Computed values

- tetragonal Mg5PdIn2Ga2 [P4/mbm]: DFT (r2SCAN) interband contribution to ε_2 at 3 eV 10, interband contribution to ε_2 at 5 eV 2.4
- Cr3Si on SiGe(110): DFT (r2SCAN) interfacial energy γ 1.72 J m⁻²
- cubic Cr2Al3 [P4132]: DFT (r2SCAN) N(E_F) 0.33 per eV per atom
- orthorhombic CdGaON [Pna21]: r2SCAN+rVV10 bulk modulus B 149 GPa
- monoclinic Tl2In4GeSe8 [P21]: DFT (r2SCAN) formation energy per atom -0.57 eV atom⁻¹
- tetragonal GeZrO3 [P4mm]: hybrid DFT (HSE06) calculated band-gap energy 2.34 eV
- hexagonal Ce3Ru4Al12 [P63/mmc]: DFT (r2SCAN) mean atomic volume 17.1 Å^3/atom [experimental value: volume = 17.14 Å³/atom (diffraction)]
- monoclinic CaV4O8 [C2/m]: r2SCAN+U linear pressure coefficient of E_g -27.2 meV/GPa, calculated V(dE_g/dV) 2.21 eV, calculated rate of change of the minimum vertical gap with the natural logarithm of volume 1.49 eV, logarithmic volume derivative of the magnetic moment 0.03, hydrostatic bulk modulus 81.5 GPa